- ZnNbZr₂ (space group P4/mmm, No. 123), (001) face, terminated by a half-occupied layer of Zn, with Zr beneath: r²SCAN outward displacement of the outermost Zn atoms relative to the slab centre -0.25 Å
- Sc₂CeRb₃Te₆ (space group C2/m, No. 12): r2SCAN+rVV10 ΔEf -1.52 eV/atom
- BaMn2P2 (space group I4/mmm): B3LYP calculated Eg 1.67 eV
- Ti₄YLa₃O₁₄ (space group R-3m, No. 166): r²SCAN ratio of bulk modulus to shear modulus 1.97, longitudinal speed of sound 7.64 km s⁻¹, transverse sound velocity 4.21 km s⁻¹, Debye velocity 4.69 km s⁻¹, characteristic Debye temperature Θ 600 K, κph,min 1.7 W/m·K
- Mo5O12F3 (space group P1): r2SCAN+U average electron effective mass 0.57 mₑ
- HfCu₂Cs₂Te₄ (space group C222, No. 21): r2SCAN+rVV10 Hf NQCC (absolute value) 480 MHz, frequency of the uppermost Hf NQR line 103 MHz, tellurium electric field gradient (Vzz) 16.4 ×10²¹ V/m², EFG asymmetry parameter η at the Te site 0.75
- Ta₃S₅ (space group P1, No. 1): r²SCAN modulus of rigidity 68.0 GPa, Young's modulus of elasticity 166 GPa, Poisson's ratio (μ) 0.22, theoretical density 8.04 g/cm^3, bulk modulus of elasticity 93.8 GPa, universal anisotropy index A^U 0.33
- TiZrHf₂N₄ (space group P2/m, No. 10): r²SCAN absorption cross section per unit volume of a small sphere in water from 400 to 700 nm 59 μm²/μm³, absorption cross section per unit volume of a small sphere in water from 700 to 1350 nm 1.5 μm²/μm³
- Ca4PtGa (space group C2/c): r²SCAN plasma frequency 2.38 eV, root mean square (RMS) electron velocity on the Fermi surface 3.16 ×10⁵ m/s, resistivity–mean free path product (ρλ) 30.1 ×10⁻¹⁶ Ω m², minimum unscreened plasma frequency 2.24 eV, largest intraband plasma frequency 2.64 eV, ρλ product along the best axis 26.6 ×10⁻¹⁶ Ω m²
- CrSc₃Na₃O₈ (space group R-3m, No. 166): r2SCAN+U magnetization M 0.00 Bohr magnetons per atom
- ZnNiAl4O8 (space group R3m): r2SCAN+U and HSE06 εs 8.8
- spinel MoNa₂O₄: r²SCAN ΔEf -2.24 eV/atom [measured: formation enthalpy -1469 kJ/mol (298 K, Barin's thermochemical tables)]